DFT results

intermetallic La2Cu2Al [C2/c, No. 15] was studied in r2SCAN, where its G-modulus equals 19 GPa and its Young's modulus E equals 52 GPa.
Within HSE06+SOC, hole-type charge carriers in cesium gold sulfide (CsAu3S2) [P-3m1, No. 164] is found to have an absolute Seebeck coefficient S(T = 900 K) at doping level N = 1e+18 cm⁻³ of 637 uV/K, an absolute Seebeck coefficient S(T = 900 K) at doping level N = 1e+19 cm⁻³ of 440 uV/K, an absolute Seebeck coefficient S(T = 900 K) at doping level N = 1e+20 cm⁻³ of 248 uV/K and an absolute Seebeck coefficient S(T = 900 K) at doping level N = 1e+21 cm⁻³ of 96 uV/K.
In2Al4N5As [P3m1, No. 156] was studied in r2SCAN+D4, where its average volume per atom equals 13.6 Å³ per atom.
CuAuSe2S2 [P2_1/m, No. 11] (at 300 kelvin) was studied in r2SCAN, where its κ_lat equals 5.0 W/mK, its lattice contribution to thermal conductivity in the isotopically pure limit equals 5.0 W/mK, its lattice thermal conductivity at a crystallite size of 100 nm equals 2.8 W/mK, its phonon thermal diffusivity Dph equals 2.8 mm²/s, its volumetric heat capacity at constant volume equals 1.81 MJ/(m³ K) and its heat-capacity-weighted anharmonic linewidth (% of frequency) equals 1.8.
Within r2SCAN, zirconium tin telluride (ZrSnTe4) [Cmc2_1, No. 36] is found to have an average volume per atom of 33.7 Å³ per atom.
NaAsS2 [Pm, No. 6] was studied in PET-OMat-S (machine-learned potential), where its frequency of the lowest Γ-point optical mode (negative values denote imaginary frequencies) equals 89.22 cm⁻¹.
Dy on Nb's site in DyNbO4 [I41/a] was studied in r2SCAN with HSE06 band edges, where its zero-phonon line (ZPL) for electron capture at q = +2 equals 4.09 eV, its structural relaxation energy after a defect of charge +2 captures an electron equals 2.96 eV, its ⟨ħω⟩ (e⁻ capture, initial q = +2) equals 35 meV, its lower bound on the HR factor for electron capture at charge +2 equals 84.9, its classical CC-diagram barrier to nonradiative electron trapping by a defect of charge +2 equals 0.11 eV and its photoluminescence peak energy for radiative recombination of a conduction-band electron with the defect in charge state +2 equals 1.14 eV.
Within r2SCAN, olivine-type Er2ZnS4 is found to have a bulk-to-shear modulus ratio of 2.30, a P-wave velocity VP of 4.66 km/s, a transverse speed of sound of 2.45 km/s, an average sound velocity of 2.74 km/s, a Debye temperature (ΘD) of 285 K and an amorphous limit of the lattice thermal conductivity of 0.65 W/mK.
The P self-interstitial in gallium aluminum phosphide (GaAl4P5) [Imm2, No. 44] was studied in HSE06 (remark: further charges may be stable), where its charge-state transition level (+/-) referenced to the VBM equals 1.32 eV and its charge-state transition level (+/-) under the CBM equals 0.96 eV.
Within r2SCAN+rVV10, MnC6H2O4N2·2H2O [P-1, No. 2] is found to have a 45 component of the elastic stiffness tensor in Voigt notation of -8.3 GPa, a 46 component of the elastic stiffness tensor in Voigt notation of -3.8 GPa and a 56 component of the elastic stiffness tensor in Voigt notation of 8.1 GPa.
Within r2SCAN+rVV10 shifted to the HSE06 gap, C22H28Cd3N2O14P2 [P-1] is found to have a direct absorption edge (α = 1 μm⁻¹) of 4.79 eV, a calculated blueshift of the absorption onset from the bandgap of 0.00 eV, a direct absorption edge (α = 10 μm⁻¹) of 4.83 eV, a direct absorption coefficient at 589 nm of 0.00 per μm and an ideal PCE at 0.5 μm absorber thickness (direct transitions only) of 0.0 %.
intermetallic CrMnRh6 [P-6m2, No. 187] was studied in r2SCAN, where its average QTAIM charge of Cr equals 1.01 e, its average QTAIM charge of Mn equals 0.90 e and its average QTAIM charge of Rh equals -0.32 e.
SrPt2Cd4 [P42/mnm] was studied in r2SCAN, where its D(EF) with spin-orbit interaction equals 0.33 per eV per atom.
Li2MgIrO4 [P2/m] was studied in r2SCAN, where its iridium site moment equals 0.46 Bohr magnetons.
Within r2SCAN, rubidium potassium fluoride (RbKF6) [C2/m, No. 12] is found to have a total magnetic moment per atom of 0.00 μB per atom.
Within HSE06+SOC, SiGe (Ge content 65.625%)/Si on Si(001) is found to have a barrier height for electrons going from Si0.34375Ge0.65625 to Si of -0.234 eV, a barrier height for holes going from Si0.34375Ge0.65625 to Si of 0.688 eV, a calculated bandgap of Si0.34375Ge0.65625 of 0.668 eV and a calculated bandgap of Si of 1.12 eV.
cobalt gallium fluoride (Co2GaF7) [P-1, No. 2] was studied in r2SCAN+U, where its crystal density equals 4.61 g/cm3 and its decomposition energy (negative if stable) equals 12 meV/atom.
aluminum vanadium fluoride (AlV2F9) [P-3m1, No. 164] was studied in r2SCAN+U, where its ⟨μ_spin(V)⟩ including induced moments equals 2 Bohr magnetons.
Within r2SCAN+rVV10, titanium telluride (Ti5Te6) [R-3, No. 148] (remark: the magnetic order is undecided) is found to have a total magnetic moment per atom of 0.35 μB per atom.
Within r2SCAN, π-phase Cr3Ni2N is found to have an average volume per atom of 10.8 Å³ per atom.
La substituting for Zr in Ba2ZrTiO6 [Fm-3m] (1 in 4) was studied in HISS, where its calculated maximum gap around the Fermi energy equals 3.927 eV, its calculated HOMO-LUMO energy gap ΔEHL equals 0.000 eV and its largest local spin magnetic moment μ_spin equals 0.206 Bohr magnetons. Experimentally, undoped Ba2ZrTiO6 (alloy, Pm-3m) has a band gap of 3.3 eV (diffuse reflectance).
Within r2SCAN, TiCo2Ni6 [C2/m] is found to have a closest Co–Ni contact distance of 2.43 Å, a first-neighbor distance r(Ni–Ni) of 2.46 Å and a closest Ti–Ni contact distance of 2.51 Å.
Na6MgZr3Si2O8(PO4)4 [P1, No. 1] was studied in a hybrid's calculation of manganese's light (HSE06 ΔSCF on r2SCAN+U's structure, scaled to measurement), where its Mn²⁺ photoluminescence (PL) energy equals 2.034 eV.
Within r2SCAN, intermetallic Mg2In6Bi [C2/m, No. 12] is found to have a ħω_p (intraband, unscreened) of 6.78 eV, a minimum Drude plasma frequency over polarization directions of 5.64 eV, a position of the lowest plasmon resonance of 11.38 eV, a plasmonic FOM (−Re ε/Im ε) at 633 nm of 1.8, a solar energy absorption of an opaque layer of 13 % and a visible light transmittance of a 10 nm film of 13 %.
zirconium hafnium aluminum nitride (Zr4HfAlN6) [C2/m, No. 12] ((001) plane strained biaxially by -0.5%) was studied in HISS, where its calculated energy gap equals 0.00 eV.
lanthanum silver iodide (LaAgI4) [C2/m, No. 12] was studied in r2SCAN+rVV10 shifted to the HSE06 gap, where its calculated blueshift of the absorption onset from the bandgap equals 0.72 eV, its direct absorption edge (α = 10 μm⁻¹) equals 3.66 eV, its direct absorption coefficient at 589 nm equals 0.00 per μm and its ideal PCE at 0.5 μm absorber thickness (direct transitions only) equals 2.6 %.
Within PBEsol, potassium silver titanium sulfide (K2Ag2TiS4) [P1, No. 1] is found to have an average volume per atom of 24.1 Å³ per atom.
Ta4AlSi [I422] was studied in r2SCAN, where its mean density of states in a window of roughly ±0.4 eV centred on EF equals 0.565 states/eV per atom.
Within r2SCAN, niobium vanadium nickel phosphide (NbV4Ni4P4) [I4/m, No. 87] is found to have a total magnetic moment per atom of 0.00 μB per atom.
Within r2SCAN, double perovskite La2NiIrO6 is found to have a nickel site moment of 1.62 Bohr magnetons and an iridium site moment of 0.50 Bohr magnetons.
tetragonal InGaP2 (100) [zincblende (110)] on a tetragonal Ga2AsP (100) [zincblende (110)] substrate was studied in HSE06 (remark: not checked against measurements), where its barrier height for holes going from InGaP2 to Ga2AsP equals -0.15 eV and its barrier height for electrons going from Ga2AsP to InGaP2 equals -0.12 eV.
intermetallic ZrMnRh4Zn2 [P4/mmm, No. 123] was studied in r2SCAN, where its heat of formation equals -0.67 eV atom⁻¹.